Simulation summary

Crystal, Symmetry, Case, Method, Result, experimental value
N₂SmTh, "R3̄m, rhombohedral", -, "PBEsol, quasi-harmonic to first order, at constant pressure, with the electrons' part, if any", heat capacity at constant pressure at 300 K by PBEsol 90.0 J/(mol K), -
beta-SnTe, -, -, PET-OMAD-S (machine-learned potential), αV/3 (300 K) 16.92 ppm/K; macroscopic Grüneisen parameter at 300 K 1.671; constant-pressure heat capacity (Cp) at 300 K 50.46 J/(mol K); absolute entropy at 298.15 K 100.40 J/(mol K), "linear thermal expansion coefficient 21 10⁻⁶/K (cubic, 270 K), heat capacity 12 cal/(mol K) (NaCl type, 300 K), standard entropy 101.3 J/(mol K) (298 K)"
ordered LaI₀.₅Cl₀.₅O₃, "P2₁2₁2, orthorhombic", element: I, "r2SCAN, harmonic", ratio of the frequencies just above and just below the lowest phonon gap in r2SCAN (1 for a gapless spectrum) 1.13; zero-point energy (ZPE) calculated with r2SCAN 60.0 meV atom⁻¹; entropy of lattice vibrations at 298 K at the r2SCAN level 118.5 J/(mol K); centroid of the I-projected phonon DOS calculated with r2SCAN 278 cm⁻¹; mean force constant of I (r2SCAN) 876 N/m; one-dimensional root-mean-square displacement of iodine at 0 K from r2SCAN 0.0294 Å, -
B₂BaO₆Zr, "R3̄, rhombohedral", -, "PET-OMAD, quasi-harmonic to first order, at constant pressure (on a structure that the potential relaxed and DFT didn't)", constant-pressure heat capacity at 300 K from a machine-learning potential 170 J/(mol K), -
P₂Ta, "C2/m, monoclinic", -, PET-OMAD-S (machine-learned potential), lowest optical-branch frequency at the BZ center (negative for an imaginary mode) 131.9 cm⁻¹; αV/3 (300 K) 4.689 ppm/K; macroscopic Grüneisen parameter at 300 K 0.965; constant-pressure heat capacity (Cp) at 300 K 65.37 J/(mol K); absolute entropy at 298.15 K 70.59 J/(mol K), -
HgK₂SnTe₄, "I4̄2m, tetragonal", -, "PBEsol, harmonic", upper bound over lower bound of the lowest phononic bandgap from DFT-PBEsol (taken as 1 without a gap) 1.27; E_ZPE from PBEsol phonons 16.7 meV atom⁻¹; vibrational contribution to the entropy at T = 298 K from DFT-PBEsol 399.2 J/(mol K), -
HgInNi₂, "Fm3̄m, cubic", -, "a learned potential, quasi-harmonic to first order, at constant pressure, on a structure that the potential relaxed and DFT didn't", constant-pressure heat capacity at 300 K from a machine-learning potential 100.0 J/(mol K), -
Li2ZrF6, P-31m, -, "PBEsol, harmonic", upper bound over lower bound of the lowest phononic bandgap from DFT-PBEsol (taken as 1 without a gap) 1; E_ZPE from PBEsol phonons 53.2 meV atom⁻¹; vibrational contribution to the entropy at T = 298 K from DFT-PBEsol 203.4 J/(mol K), -
Ir₃NTi₂Zr₃, "P6₃/mcm, hexagonal", -, "a learned potential, quasi-harmonic to first order, at constant pressure, on a structure that the potential relaxed and DFT didn't", constant-pressure heat capacity at 300 K from a machine-learning potential 207.0 J/(mol K), -
S₄SrTa₂, "Imm2, orthorhombic", -, "PBEsol, quasi-harmonic to first order, at constant pressure", heat capacity at constant pressure at 300 K by PBEsol 155.4 J/(mol K), -
WC-type HfS, P-6m2, -, GGA-PBEsol, lowest optical-branch frequency at the BZ center (negative for an imaginary mode) 314.7 cm⁻¹; αV/3 (300 K) 6.610 ppm/K; macroscopic Grüneisen parameter at 300 K 1.489; constant-pressure heat capacity (Cp) at 300 K 44.84 J/(mol K); absolute entropy at 298.15 K 52.40 J/(mol K), -
Cu₂InLa, "Fm3̄m, cubic", -, "r2SCAN, harmonic", ratio of the frequencies just above and just below the lowest phonon gap in r2SCAN (1 for a gapless spectrum) 1.24; zero-point energy (ZPE) calculated with r2SCAN 17.9 meV atom⁻¹; entropy of lattice vibrations at 298 K at the r2SCAN level 186.4 J/(mol K), -
PbSbTl₂, "P4/nmm, tetragonal", -, "r2SCAN, quasi-harmonic to first order, at constant pressure, with the electrons' part, if any", heat capacity at constant pressure at 300 K (r2SCAN) 107.6 J/(mol K), -
CdKLiS₂, "R3m, rhombohedral", -, "a learned potential, harmonic, on a structure that the potential relaxed and DFT didn't", "upper-to-lower edge frequency ratio of the lowest phonon band gap (machine-learning potential, 1 if no gap) 1; ZPE (MLIP) 36.8 meV atom⁻¹; vibrational entropy at 298 K from a machine-learning potential 157.0 J/(mol K)", -
GaO, "P2₁/m, monoclinic", -, "a learned potential, harmonic, at constant volume, on a structure that the potential relaxed and DFT didn't", harmonic heat capacity at 298 K by a learned potential 39.0 J/(mol K), -
Ba₃NaO₆Sb, "R3̄c, rhombohedral", -, "a learned potential, harmonic, at constant volume, on a structure that the potential relaxed and DFT didn't", harmonic heat capacity at 298 K by a learned potential 230 J/(mol K), -